Calculated properties

| crystal | symmetry | system | functional | remark | result | experimental value |
|---|---|---|---|---|---|---|
| cubic InAs (110) on a tetragonal AlInAs2 (100) [zincblende (110)] substrate, lattice match 3 | - | - | r2SCAN+rVV10 with HSE06 band edges | this method missed its lab check | valence offset (film less substrate) 0.21 eV; conduction offset (film less substrate) -0.89 eV | - |
| CdInSbTe | R3m | N on Te's site, in the growth that favours it most | r2SCAN+rVV10 with HSE06 band edges | - | formation energy with Fermi level in mid gap 2.42 eV | - |
| (100)-oriented potassium manganese trichloride surface | P4/mbm | 10.3 Å slab | HSE | not the ground state | calculated band gap 4.12 eV | - |
| Au3In2Bi2 | C2/m | - | r2SCAN+rVV10 | - | width of hyperbolic range 0.00 eV; mean interband ε2 from 800 to 2500 nm 72 | - |
| TiW2Mo2C5 | P3m1 | - | r2SCAN+SOC | - | density of states within about 0.2 eV of the Fermi level 0.308 states/eV per atom; largest spin moment on one atom 0.434 μB; largest orbital moment on one atom, in size 0.017 μB | - |
| EuTl3 | P63/mmc | - | r²SCAN | - | field gradient Vzz (Eu) 2.70 ×10²¹ V/m²; field gradient's asymmetry (Eu) 0.15; quadrupole coupling size (Eu) 59.0 MHz; highest NQR line (Eu) 17.6 MHz; field gradient Vzz (Tl) 14.2 ×10²¹ V/m²; field gradient's asymmetry (Tl) 0.44 | - |
| SrTe2O5 | P21/c | - | r²SCAN | - | elastic constant (C44) 13.9 GPa; elastic constant (C55) 19.4 GPa; elastic constant (C66) 4.5 GPa; elastic constant (C15) -16.5 GPa; elastic constant (C25) -1.6 GPa; elastic constant (C35) -1.0 GPa | - |
| Ba2MgS2Br2 | I4/mmm | +2% biaxial strain in the (100) plane, other dimensions held | r2SCANh | - | calculated smallest direct gap 3.833 eV | - |
| Ca2Pd2Al | Immm | - | r²SCAN | - | electrons per atom (filled shells, Pd 4d) 9.5; band centre from the Fermi level (filled shells, Pd 4d) -3.34 eV; electrons per atom (filled shells, Al 3p) 2.6; band centre from the Fermi level (filled shells, Al 3p) -2.50 eV | - |
| ordered Cd0.5Hg0.5Se0.25Te0.75 | R3m | - | Stillinger-Weber (force field) | - | lowest optical phonon at the zone centre (negative if imaginary) 30.75 cm⁻¹ | - |
| CuCo5 | Cmmm | under biaxial strain of +2.25% in the (100) plane | optB88-vdW | - | magnetic moment 1.35 μB/atom | - |
| C6H3I3 | C2/c | - | DFT-LDA | - | electron effective mass 0.92 m_e | - |
| La2InRhO6 | P21/c | - | r²SCAN | - | electrons per atom (filled shells, La 5d) 1.1; band centre from the valence band top (filled shells, La 5d) -3.83 eV; electrons per atom (filled shells, La 4f) 0.2; band centre from the valence band top (filled shells, La 4f) -2.85 eV; electrons per atom (filled shells, In 5s) 0.5; band centre from the valence band top (filled shells, In 5s) -6.52 eV | - |
| wurtzite mercury(II) selenide | - | - | r²SCAN | - | density 7.85 g/cm³; energy above competing phases 9 meV/atom; cohesive energy 1.75 eV/atom; states at Fermi level 0.01 per eV per atom | HgSe (F-43m): density 8.25 g/cm³ (300 K), cohesive energy 1.82 eV per atom (298 K) |
| (211)-oriented SrCe2Se4 surface | I-42d | - | r²SCAN | may be polar | surface energy 0.64 J/m2 | - |
| Ti3Ru4Pt2Al3 | P-3m1 | - | GGA-PBEsol | - | formation energy -0.89 eV/atom | - |
| CsMgScSe3 | P21/m | - | r2SCAN+rVV10 shifted to the HSE06 gap | - | refractive index at long wavelengths 2.23; electronic permittivity 4.97; refractive index at 589 nm 2.38; birefringence at long wavelengths 0.119; birefringence at 589 nm 0.173; Abbe number 10 | - |
| aluminium nitride | - | Si_Al-Hf_Al pair | HSE | - | binding energy (positive if they attract) (Hf_Al(+1) + Si_Al(+1) → Hf_Al–Si_Al(+2)) -0.49 eV; binding energy (positive if they attract) (Hf_Al(0) + Si_Al(+1) → Hf_Al–Si_Al(+1)) 0.12 eV; binding energy (positive if they attract) (Hf_Al(-1) + Si_Al(+1) → Hf_Al–Si_Al(0)) 0.92 eV; binding energy (positive if they attract) (Hf_Al(-1) + Si_Al(+1) + e⁻ → Hf_Al–Si_Al(-1)) 1.59 eV | - |
| TiFe5 | Cmmm | - | r²SCAN | - | nearest neighbours (Fe–Fe) 2.45 Å; nearest neighbours (Ti–Fe) 2.53 Å | - |
| AgAuIn8 | C222 | - | MACE-MPA-0 (machine-learned potential) | - | lowest optical phonon at the zone centre (negative if imaginary) 29.25 cm⁻¹ | - |
| CuInSiSe4 | I-4 | - | r2SCAN+rVV10 | - | rms displacement at 298 K (Se, c) 0.114 Å; rms displacement at 298 K (Se, perpendicular to c) 0.107 Å | - |
| dilithium oxide | P42/mnm | - | GGA-PBEsol | - | bulk modulus 70 GPa | Li2O (Fm-3m): bulk modulus 82 GPa (300 K, from elastic constants by inelastic neutron scattering) |
| Ba2CoRuO6 | I4/mmm | - | HSE | - | sizes of the largest moments within atomic spheres (Co) 3.06 μB; sizes of the largest moments within atomic spheres (Ru) 1.55 μB; sizes of the largest moments within atomic spheres (O) 0.22 μB | - |
| yttrium thiophosphate | C2/m | - | r2SCAN+rVV10 | - | calculated least direct gap 1.99 eV | - |